Calculated properties

Sc2PdGa8 in P4/mmm by r2SCAN -> modulus of rigidity (G) 38.5 GPa, E-modulus 101 GPa, Poisson's ratio 0.31, mass density 6.67 g/cm³, bulk modulus 89.4 GPa, elastic anisotropy index Aᵁ 0.40
sanmartinite (zinc tungstate) by r2SCAN -> mass density 7.91 g/cm³, energy above the convex hull of competing phases -54 meV per atom, energy of cohesion 5.61 eV/atom; vs measured: density 7.8 g/cm³ (experimental density)
beta-metaboric acid, n-type carriers by HSE06 + SOC -> maximum S²σ/τ at 300 K for abs(S) ≥ 100 μV/K 3.2 ×10¹⁰ W/(m K² s), maximum S²σ/τ at 600 K for abs(S) ≥ 100 μV/K 13 ×10¹⁰ W/(m K² s)
trigonal BaMg2P2(10-11)/tetragonal CuInSe2(101) by r²SCAN+rVV10 -> separation work 0.698 J/m², shortest interatomic distance across the interface 2.15 angstrom, interfacial dipole -1.23 eV
OS4Sr5 in I4 by r²SCAN and r²SCAN+rVV10 -> total (electronic + ionic) dielectric constant 13.4
Ga3Mg7 in C2/m by r2SCAN -> ΔHf -0.10 eV/atom
Ni(001) on a NaCl(001) substrate by r²SCAN+rVV10 with HSE06 band edges -> electron injection barrier 2.34 eV
Pd4Pt in R-3m by r2SCAN -> ρλ along the worst axis 6.78 ×10⁻¹⁶ Ω m², degree of transport spin polarisation -9 %
Ba8HP5 in I-4 by r²SCAN+rVV10 -> average Bader volume per Ba atom 29.4 Å³, average Bader volume per P atom 39.5 Å³, average Bader volume per H atom 22.2 Å³
cubic CsGeBr3 in Pm-3m by r²SCAN+rVV10 -> Cs 5p electron count per atom (filled states) 6.0, centroid of the occupied Cs 5p PDOS (E_VBM = 0) -8.80 eV, Ge 4s electron count per atom (filled states) 1.9, centroid of the occupied Ge 4s PDOS (E_VBM = 0) -7.67 eV, Ge 4p electron count per atom (filled states) 1.7, Br 4p electron count per atom (filled states) 5.4
In–Zn–Ga–O glass (20 at.% In, 12.8 at.% Zn, 9.8 at.% Ga and 57.4 at.% O) by r²SCAN+rVV10 (remark: a learned potential made the glass; this method failed its lab check; its conductivities tend to be low) -> 100 K thermal conductivity by the Allen-Feldman (AF) method 0.452 W/(m K), 150 K thermal conductivity by the Allen-Feldman (AF) method 0.586 W/(m K), 200 K thermal conductivity by the Allen-Feldman (AF) method 0.677 W/(m K), 250 K thermal conductivity by the Allen-Feldman (AF) method 0.739 W/(m K), 400 K thermal conductivity by the Allen-Feldman (AF) method 0.832 W/(m K), 500 K thermal conductivity by the Allen-Feldman (AF) method 0.859 W/(m K)
wurtzite CdS in P63mc by PET-OMAD-S (machine-learned potential) -> volume per atom 24.8 Å^3/atom; vs measured: volume 25.12 Å³/atom (diffraction)
ML HfS2 contacted by TiTe2 by r²SCAN+rVV10 -> unrelaxed separation energy per unit area 0.242 J/m², out-of-plane spacing between the 2D layer and the electrode 3.512 angstrom, contact work function 5.019 eV, vacuum level change (sheet-covered minus bare surface) 0.163 eV
ZnS(001) covered by Ni2Ge by r2SCAN -> interface energy per unit area 1.21 J/m²
ScPdAg2 in F-43m by r2SCAN -> L* 60, a* value 4, CIELAB b* -18, C* (CIELAB color) 19
Br6CdCs2Cu in I4/mmm by HSE06 -> maximum magnitude of the atomic-sphere moment μ(Cu) 0.55 Bohr magnetons
AuGeLa in P63mc by r2SCAN -> computed bandgap 0.00 eV
AuPtSrZn in R3m by r²SCAN+SOC -> DOS near EF (about ±0.2 eV) 0.307 states/eV per atom, mean Fermi speed 6.738 10⁵ m/s
Sr2ScNbO6 in R-3 by LC-ωPBE -> volume per atom 13.0 Å^3/atom
MgRh5Zn4 in P4/mmm by r2SCAN -> DOS near EF (about ±0.2 eV) 0.588 states/eV per atom
YZn2Al2 in I4/mmm by r2SCAN -> elastic stiffness constant C11 155 GPa, elastic stiffness constant C12 45.0 GPa, elastic stiffness constant C13 65.9 GPa, elastic stiffness constant C33 141 GPa, elastic stiffness constant C44 67.9 GPa, elastic stiffness constant C66 65.9 GPa
BaB2Se4 in Cc by r²SCAN+rVV10 and r²SCAN -> Fröhlich polaron constant α of conduction electrons 2.85, electron-polaron binding energy Eb 48 meV, effective mass of the electron polaron 2.3 m_e, Fröhlich α (holes) 3.00, polaron binding energy for holes 51 meV, polaron-renormalised hole mass 2.5 m_e
Pd3Ti (10-10) surface in P63/mmc by r2SCAN -> electron work function 4.85 eV
BiInS5Sr2 in Cmc21 by r²SCAN+rVV10 -> ΔE(VB1–VB2) 0.31 eV